Crystal & Symmetry & Case & Theory & Remark & Result & measured \\
\hline
orthorhombic Ca$_{4}$ZnCu$_{5}$Sn$_{2}$ & Amm2 & - & PET-OMAD-S (machine-learned potential) & - & shear modulus (Hill average) 33.39 GPa; Young's modulus (Hill average) 85.42 GPa; Poisson's ratio (Hill average) 0.279; longitudinal speed of sound in a polycrystal 4.359 km/s; transverse speed of sound in a polycrystal 2.413 km/s; elastic Debye temperature 300.8 K & - \\
monoclinic Rb$_{2}$SrThS$_{4}$ & P2/m & S vacancy defect, site 2m at 0.26 0 0.7 & r2SCAN+rVV10 with HSE06 band edges & further charges may be stable & zero phonon line (hole capture at charge +1) 1.85 eV; relaxation energy (hole capture at charge +1) 0.72 eV; mean phonon energy (hole capture at charge +1) 23 meV; lower bound on the Huang Rhys factor (hole capture at charge +1) 31.9; classical barrier to nonradiative capture (hole capture at charge +1) 0.45 eV; emission peak if radiative (hole capture at charge +1) 1.13 eV & - \\
monoclinic Ca$_{2}$AlWO$_{6}$ & P2$_{1}$/c & - & r2SCAN+U & - & elastic constant (C44) 89.6 GPa; elastic constant (C55) 98.4 GPa; elastic constant (C66) 101 GPa; elastic constant (C15) 7.2 GPa; elastic constant (C25) 7.3 GPa; elastic constant (C35) -19.1 GPa & - \\
orthorhombic HgCd$_{2}$SeS$_{2}$ & Cmc2$_{1}$ & Se vacancy defect & r2SCAN+rVV10 with HSE06 band edges & further charges may be stable & transition level above valence band (+2/0) 0.72 eV; transition level below conduction band (+2/0) 0.67 eV & - \\
Sn(101)–single-layer SnO interface & - & - & r2SCAN+rVV10 & - & unrelaxed work of separation 0.341 J/m²; spacing 3.16 Å; work function of the contact 4.19 eV; change of vacuum level on adding the sheet -0.226 eV & - \\
monoclinic NaCrTiS$_{4}$ & Cm & - & DFT-r2SCAN & - & electron density of states mass 4.8 m_e; effective density of conduction states at 300 K 2.6e+20 per cm³; distance to the next conduction band of its spin 0.02 eV; hole mass 0.77 m_e; hole density of states mass 1.7 m_e; effective density of valence states at 300 K 5.8e+19 per cm³ & - \\
trigonal Rh$_{3}$Zn$_{2}$Sb & P$\bar{3}$m1 & +3% uniaxial strain along [11-20], other dimensions held & DFT-HSE06 & - & density of states within about 0.2 eV of the Fermi level 0.347 states/eV per atom; energy relative to the unstrained cell 11.34 meV/atom; uniaxial stress, positive in tension 8.052 GPa & - \\
rhombohedral Hf$_{2}$Mn$_{3}$Ir & R$\bar{3}$m & - & DFT-r2SCAN & - & formation energy -0.49 eV/atom & - \\
L12 Ni3Ge & Pm-3m & dilute B solute on Ge's site & DFT-r2SCAN & - & heat of solution at saturation 1.84 eV; change of volume -6.5 Å³ per solute atom & - \\
amorphous Al76La16Ti8 oxide & - & - & r2SCAN+rVV10 & a learned potential made the glass & density 3.91 g/cm³ & - \\
RbLiHgTe2 & I-4m2 & - & r2SCAN+rVV10 & - & energy above hull 0.0 meV/atom; cohesive energy 2.52 eV/atom; density 5.77 g/cm³; formation energy with spin-orbit coupling -0.888 eV/atom & - \\
monoclinic YSc$_{5}$N$_{6}$ & C2/m & - & DFT-HSE06 & - & theoretical band gap 0.95 eV & - \\
orthorhombic Gd$_{2}$WO$_{6}$ & P2$_{1}$2$_{1}$2$_{1}$ & - & DFT-r2SCAN & - & shear modulus 61 GPa; Young's modulus 161 GPa & - \\
diamond-cubic Ge & - & pair made of the vacancy and interstitial F & DFT-HSE06 & - & transition level above valence band (+1/0) 0.05 eV; transition level below conduction band (+1/0) 0.70 eV; transition level above valence band (0/-1) 0.32 eV; transition level below conduction band (0/-1) 0.43 eV; transition level above valence band (-1/-2) 0.54 eV; transition level below conduction band (-1/-2) 0.21 eV & - \\
K2Ni12As7 & P-6 & - & DFT-r2SCAN & - & volume 14.1 Å³/atom & volume = 13.72 Å³/atom (diffraction) \\
P$_2$Rb$_3$S$_8$Sm & P2$_1$, no. 4 & - & r2SCAN and r2SCAN+rVV10 & - & electronic permittivity 3.99; ionic permittivity 3.82; refractive index 2.00; birefringence 0.136; reflectance below the gap 0.111; electronic polarisability 44.1 Å³ per formula unit & - \\
orthorhombic MgZrAgIn & Pmmm & - & DFT-r2SCAN & - & colour CIELAB (L*) 72; colour CIELAB (a*) 0.00; colour CIELAB (b*) 7; colour CIELAB (C*) 7 & - \\
orthorhombic LaMgFe$_{2}$Al$_{7}$ & Pbam & - & DFT-r2SCAN & - & shear modulus 64.5 GPa; Young's modulus 155 GPa; Poisson ratio 0.20; density 4.07 g/cm³; hydrostatic bulk modulus 86.8 GPa; universal anisotropy index 0.25 & - \\
orthorhombic ordered In$_{0.25}$Al$_{0.75}$P & Fmmm & on the lattice of InAl3As4 & DFT-HSE06 & - & density of states within about 0.2 eV of the Fermi level 0.383 states/eV per atom & - \\
Ti6MoRu & I4/mmm & - & DFT-r2SCAN & - & formation energy -0.20 eV/atom & - \\
Cs2NaAu3(CN)6 & P63/mmc & - & DFT-r2SCAN & - & strongest infrared line 2198 cm-1; strongest infrared line's intensity 1030 km/mol; total infrared intensity 1814 km/mol; highest polar longitudinal frequency 2215 cm-1 & - \\
orthorhombic BaAg$_{2}$GeSe$_{4}$ & I222 & Bi dopant on a Se site, 1 in 16 & DFT-PBEsol & - & substitution energy 1.80 eV & - \\
tetragonal ordered Mg$_{0.25}$Cd$_{0.5}$Zn$_{0.25}$Se & I$\bar{4}$ & Al dopant on a Zn site & DFT-HSE06 & - & transition level above valence band (+1/0) 2.20 eV; transition level below conduction band (+1/0) 0.03 eV & - \\
monoclinic AgMn$_{5}$Br$_{12}$ & C2/m & - & DFT-HSE06 & - & sizes of the largest moments within atomic spheres (Mn) 4.56 μB; sizes of the largest moments within atomic spheres (Ag) 0.31 μB; sizes of the largest moments within atomic spheres (Br) 0.19 μB & - \\